Crystal  Symmetry  System  observed  Theory  Remark  Result
orthorhombic ordered Sr0.75Ca0.25O  Cmmm, #65  -  -  r2SCAN+D3(BJ)-ATM  -  static dielectric constant ε_0 17.6
monoclinic ordered Cs1.5Rb0.5AuAs  Pm, #6  -  -  DFT-HSE06  -  theoretical band gap E_g 1.36 eV
tetragonal Sr2MgWO6 (strontium magnesium tungstate)  I4/m, #87  V_Mg, in the growth environment that most promotes this defect  -  r2SCAN with HSE06 band edges  further charges may be stable  energy of formation for net charge +1 with the electron chemical potential at the VBM 2.74 eV; energy of formation for net charge 0 with the electron chemical potential at the VBM 4.54 eV; energy of formation for net charge -2 with the electron chemical potential at the VBM 6.20 eV
orthorhombic TiNi (nitinol)  Pmma, #51  at the lattice parameters of TiPd  -  DFT-HSE06  -  minimum optical phonon frequency ω_min at the Γ point (imaginary modes negative) -101.8 1/cm
Pb3FeNb2O9  P-3m1  on the lattice of Ba3FeNb2O9  -  DFT-PBEsol  -  minimum optical phonon frequency ω_min at the Γ point (imaginary modes negative) -90.82 1/cm
C30H24N4  P-1  -  -  r2SCAN+rVV10  -  atomic volume 9.2 Å3/atom
triclinic C15H14BrMnN2O3S  P-1, #2  -  -  r2SCAN+rVV10  -  net magnetization 0.00 μB/atom
orthorhombic Ca5Al2Sb6  Pbam, #55  -  bulk modulus = 39.4 GPa (speed of sound)  r2SCAN+rVV10  -  linear pressure coefficient of E_g -13.8 meV/GPa; theoretical slope of E_g versus the natural logarithm of volume 0.61 eV; theoretical dE_g^dir/d ln V 0.61 eV; incompressibility K 44.4 GPa
monoclinic TiPd8Sn2  C2/m, #12  -  -  DFT-r2SCAN  -  electron occupation of the 3d subshell per titanium atom 2.6; E_F-referenced center of mass of the occupied Ti 3d partial DOS -2.31 eV; electron occupation of the 4d subshell per palladium atom 9.3; E_F-referenced center of mass of the occupied Pd 4d partial DOS -2.94 eV; electron occupation of the 5s subshell per tin atom 1.4; E_F-referenced center of mass of the occupied Sn 5s partial DOS -7.98 eV
rhombohedral Fe6Si  R-3m, #166  ferromagnetically ordered  -  optPBE-vdW  -  mean density of states in a window of roughly ±0.2 eV centred on E_F 0.911 states/eV per atom; near-E_F spin polarization 11.65 %; maximum local spin moment 2.297 Bohr magnetons
monoclinic AcTcO4Br  C2/m, #12  -  -  DFT-r2SCAN  -  effective mass of electrons 7.60 m0
3R-NbS2  R3m  at 4 GPa  -  HSE06+D3(BJ)  -  mean density of states in a window of roughly ±0.2 eV centred on E_F 0.640 states/eV per atom; mean Fermi velocity ⟨v_F⟩ 3.351 10⁵ m/s
triclinic C11H10N2O4  P-1, #2  -  -  r2SCAN+rVV10  -  linear pressure coefficient of E_g -161 meV/GPa; theoretical slope of E_g versus the natural logarithm of volume 1.98 eV; theoretical dE_g^dir/d ln V 2.32 eV; incompressibility K 12.3 GPa
Ba8RhPd2Ag  P2/m  -  -  DFT-r2SCAN  -  modulus of rigidity 8.7 GPa; elastic modulus 22.6 GPa; Poisson's ratio σ 0.30; volumetric mass density 4.64 g cm⁻³; incompressibility K 18.4 GPa; universal anisotropy index A^U 0.22
Sn2GeSi  P3m1  -  -  DFT-r2SCAN  -  atomic volume 28.0 Å3/atom
rhombohedral Ni3AuSi6  R-3m, #166  -  -  DFT-r2SCAN  -  wavenumber shift per unit pressure of the highest-lying mode 3.8 cm-1/GPa; mode Grüneisen parameter of the highest-frequency phonon 1.52; smallest Gruneisen parameter of phonon modes at 50 cm-1 and above 1.52; K 165 GPa
Sc3Ru4Sn  R-3m  -  -  DFT-r2SCAN  -  interband imaginary permittivity ε″ at 3 eV 15; interband imaginary permittivity ε″ at 5 eV 14
Tl2MnSnTe4  I-42m  at 300 K  -  r2SCAN+rVV10  -  median phonon MFP for thermal transport 3.8 nm; median velocity of the phonons responsible for heat conduction 1.2 km s⁻¹; median lifetime of heat-carrying phonons 3.5 ps
BiCdS2Br  C2/m  Cd on Bi's site  -  r2SCAN with HSE06 band edges  -  zero-phonon line for electron capture in charge state 0 2.07 eV; reorganization energy for electron capture by the q = 0 defect 0.78 eV; ⟨ħω⟩ (e⁻ capture, initial q = 0) 24 meV; S (Huang–Rhys, lower bound) for e⁻ capture at q = 0 32.2; classical electron capture barrier ΔE_b (initial charge 0) 0.53 eV; luminescence peak if a centre of charge 0 captures an electron radiatively 1.29 eV
AgSn4(PO4)6  P-1  -  -  DFT-r2SCAN  -  electron occupation of the 4d subshell per silver atom 9.5; VBM-referenced center of mass of the occupied Ag 4d partial DOS -2.24 eV; electron occupation of the 5s subshell per tin atom 0.6; VBM-referenced center of mass of the occupied Sn 5s partial DOS -8.27 eV; electron occupation of the 5p subshell per tin atom 0.9; VBM-referenced center of mass of the occupied Sn 5p partial DOS -5.67 eV
1T-niobium diselenide  -  -  NbSe2 (P-6m2): volume = 22.24 Å³/atom (diffraction)  r2SCAN+rVV10  -  atomic volume 22.1 Å3/atom
tetragonal Sc4Pd15Sn  P4/mmm, #123  -  -  DFT-r2SCAN  -  real part of the dielectric function at 633 nm 15; imaginary part of the dielectric function at 633 nm 24
monoclinic SnPt2O6  C2/m, #12  -  -  DFT (LDA)  doubtful  effective mass of electrons 1.03 m0
PbHfO3/Ba0.5Sr0.5HfO3 heterojunction (substrate: Ba0.5Sr0.5HfO3(001))  -  -  -  a dielectric-dependent hybrid + SOC  -  valence band lineup (PbHfO3 measured from Ba0.5Sr0.5HfO3) 1.116 eV; theoretical bandgap of PbHfO3 3.318 eV; theoretical bandgap of Ba0.5Sr0.5HfO3 6.000 eV
orthorhombic TiMo  Pmmn, #59  (100) face, slab thickness = 6.6 Å  -  HISS  doubtful: it includes the strain energy of another functional's geometry  surface energy per unit area 2.71 J m⁻²
rhombohedral CdBeSeTe  R3m, #160  -  -  GW (G0W0 from HSE06)  -  theoretical band gap E_g 1.64 eV
orthorhombic Na2S5(011)/cubic Si(100)  -  -  -  r2SCAN+rVV10  -  ideal work of separation (W_sep) 1.43 J m⁻²; closest atomic contact across the interface 2.06 angstrom; potential step due to the interface dipole -0.312 eV
alpha-Al2O3  R-3c  La on Al's site next to a vacancy of Al  -  DFT-r2SCAN  La_Al–v_Al(-3) may not be converged; La_Al–v_Al can rearrange into a lower defect  metastable (3−/2−) level relative to the valence band maximum 1.76 eV
tetragonal IrO2(100)/orthorhombic KNbO3(010)  -  -  -  r2SCAN+rVV10  -  closest atomic contact across the interface 1.96 angstrom; potential step due to the interface dipole 1.48 eV
tetragonal TaAs(001)/orthorhombic As2O5(100)  -  -  -  r2SCAN+rVV10  -  closest atomic contact across the interface 1.91 angstrom; potential step due to the interface dipole -0.66 eV
triclinic Li3Mn2O5  P-1, #2  -  -  r2SCAN+U  -  effective mass of holes at 11° to the b-axis 7.1 m0; hole effective mass m_h* at 19° from the (001) normal 16 m0; hole effective mass at 28° from [10−1] 33 m0
triclinic MnTa2S6  P-1, #2  -  -  r2SCAN+rVV10  -  manganese electric field gradient (V_zz) 1.70 ×10²¹ V/m²; η_Q(Mn) 0.91; magnitude of C_Q(Mn) 13.6 MHz; Mn NQR frequency ν_NQR (highest line) 3.65 MHz; tantalum electric field gradient (V_zz) -8.67 ×10²¹ V/m²; η_Q(Ta) 0.84